Ionization energy
- iridium: 8.97 eV
- lutetium: 5.43 eV
- calcium: 6.11 eV
- uranium: 6.19 eV